First-principles data

Ca5Ga2Sb6 in Pbam, no. 55 was studied in r²SCAN+rVV10, where its energy above hull (E_hull) equals 0.0 meV per atom, its cohesion energy equals 3.53 eV atom⁻¹, its D_calc equals 4.76 g cm⁻³ and its formation energy E_f calculated with spin–orbit coupling (SOC) equals -0.921 eV atom⁻¹. When it is measured, the density is 4.7 g/cm³ (orthorhombic, from X-ray cell).
Al substituting for Si (next to 2 Ge and 2 Si) in GeSi2 in P2/m (1 in 16) was studied in r²SCAN, where its substitutional energy equals 0.75 eV.
Hole carriers in Bi4Se3S3 in Pmc21, no. 26 was studied in r²SCAN + SOC (remark: The undoped crystal's own electrons and holes change the coefficient by 10 μV/K or more up to 10¹⁹ per cm³ at 900 K, and the second set's often at heavier doping and lower temperature too. Those values hang on the gap, and on giving electrons and holes the same relaxation time. r2SCAN usually makes a gap too narrow. HSE06 gives these bands a gap of 1.11 eV), where its Seebeck coefficient S at T = 600 K and doping concentration 1e+18 cm⁻³ equals 624 μV K⁻¹, its Seebeck coefficient S at T = 600 K and doping concentration 1e+19 cm⁻³ equals 429 μV K⁻¹, its Seebeck coefficient S at T = 600 K and doping concentration 1e+20 cm⁻³ equals 240 μV K⁻¹ and its Seebeck coefficient S at T = 600 K and doping concentration 1e+21 cm⁻³ equals 102 μV K⁻¹.
Within r²SCAN+D3, hcp Re in P63/mmc is found to have a P-wave velocity of 5.52 km/s, a shear wave velocity of 2.95 km/s and a θD of 401 K. Experiment gives it a longitudinal speed of sound of 5360 m/s (hcp, 293 K), a transverse speed of sound of 2.89 km/s (ultrasonic) and a Debye temperature of 416 K (compiled low-temperature limit).
Within HSE, CoPtB2 in Amm2 (on the lattice of CoNiB2) is found to have a lowest q = 0 optical phonon frequency ν_opt (minus sign if imaginary) of 249.9 cm-1.
Ta5Nb7 in Cmmm was studied in r²SCAN, where its modulus of rigidity (G) equals 42.1 GPa, its Young's modulus equals 117 GPa, its Poisson ratio (ν) equals 0.40, its D_calc equals 11.9 g cm⁻³, its bulk modulus of elasticity equals 187 GPa and its universal anisotropic index equals 0.41.
NdS2(011) (P21/c)/AlO2H(100) (Pnma) was studied in r²SCAN+rVV10 with HSE06 band edges (remark: 4f levels left out), where its VBO (NdS2 relative to AlO2H) equals 2.94 eV and its CBO (NdS2 relative to AlO2H) equals -3.90 eV.
The (001) surface of KTlO in C2/m (ending in Tl over O) was studied in r²SCAN, where its outward shift δz of outer Tl atoms with respect to mid-slab equals -0.14 Å.